r2SCAN+D3(BJ) run on NiNb₂S₄Se₂ (C2/m) finished: cell volume per atom = 19.6 Å³ per atom
r2SCAN run on tetragonal CaCl₂ finished: cell volume per atom = 28.5 Å³ per atom [experiment: CaCl2 (Pnnm): volume 28.09 Å³/atom (diffraction)]
r2SCAN run on Ba₂CuTi₂F₁₄ (C2/c) finished: cell volume per atom = 14.5 Å³ per atom
r2SCAN run on ordered PdSn₀.₇₅Ge₀.₂₅ (Pm) finished: cell volume per atom = 18.7 Å³ per atom
r2SCAN run on Ba₃Y₂P₄ (R32) finished: cell volume per atom = 32.9 Å³ per atom
PBEsol run on B₅N₂PAs₂ (R3m) finished: cell volume per atom = 10.0 Å³ per atom
r2SCAN run on ScFePH (P4/nmm) finished: cell volume per atom = 12.1 Å³ per atom
HSE06 run on Ga₂GeO₅ (Pnnm) finished: cell volume per atom = 12.3 Å³ per atom
MACE-MPA-0 (machine-learned potential) run on InCuFe₂Te₄ (I-42m) finished: cell volume per atom = 29.7 Å³ per atom
r2SCAN+D4 run on Na₃H₂F (I4/mmm) finished: cell volume per atom = 13.0 Å³ per atom
r2SCAN run on TiP-type ZrAs finished: cell volume per atom = 20.5 Å³ per atom [experiment: volume 20.16 Å³/atom (diffraction)]
LDA run on Ga2NP (P3m1) finished: cell volume per atom = 15.1 Å³ per atom
PET-OMat-S (machine-learned potential) run on SnHfO₃ (P2₁/m) finished: cell volume per atom = 14.7 Å³ per atom
r2SCAN+U run on U(PO4)F (Pnma) finished: cell volume per atom = 13.9 Å³ per atom
PBEsol run on Cr₂Rh (Fd-3m) finished: cell volume per atom = 12.0 Å³ per atom
r2SCAN+rVV10 run on Y6CoCl10 (P-1) finished: cell volume per atom = 26.7 Å³ per atom
r2SCAN run on Pb₄CdS₅ (I4) finished: cell volume per atom = 25.5 Å³ per atom
r2SCAN run on HfTiNi2 (P21/m) finished: cell volume per atom = 14.8 Å³ per atom
r2SCAN run on Mn₃Ni₅ (Cmmm) finished: cell volume per atom = 11.5 Å³ per atom
PET-OMat-S (machine-learned potential) run on tetragonal YOF (P4/nmm) finished: cell volume per atom = 13.6 Å³ per atom [experiment: YOF (R-3m): volume 13.10 Å³/atom (diffraction)]
r2SCAN run on GaAl4P5 (I-4), +1% biaxial strain in the (110) plane finished: cell volume per atom = 20.8 Å³ per atom
r2SCAN run on NiPtSn (P2₁/m) finished: cell volume per atom = 15.6 Å³ per atom
PBEsol run on RbReCl₆ (R-3), (10-10) in-plane biaxial strain of -0.5% finished: cell volume per atom = 26.1 Å³ per atom
Stillinger-Weber (force field) run on ordered Cd₀.₅Hg₀.₅Se₀.₂₅S₀.₅Te₀.₂₅ (Pm), +1% strain applied along the [010] axis finished: cell volume per atom = 27.8 Å³ per atom
r2SCAN+rVV10 run on alpha-RbN₃ finished: cell volume per atom = 18.0 Å³ per atom
r2SCAN+rVV10 run on LiAg2Br3 (Cc) finished: cell volume per atom = 27.6 Å³ per atom
PET-OMAD-S (machine-learned potential) run on CuSnAsTe (R3m) finished: cell volume per atom = 26.8 Å³ per atom
r2SCAN run on BaYNiS₃ (Cmcm) finished: cell volume per atom = 22.9 Å³ per atom
r2SCAN run on ordered CsCaAs₀.₂₅P₀.₂₅Sb₀.₅ (Aem2), at p = 3 GPa finished: cell volume per atom = 35.7 Å³ per atom
WC run on Mg₂BiI (P4/mmm) finished: cell volume per atom = 28.7 Å³ per atom
PBEsol run on BiCoO₃ (R3m) (remark: doubtful) finished: cell volume per atom = 11.2 Å³ per atom
r2SCAN+U run on Cs2CaV2O7 (P21/c) finished: cell volume per atom = 18.5 Å³ per atom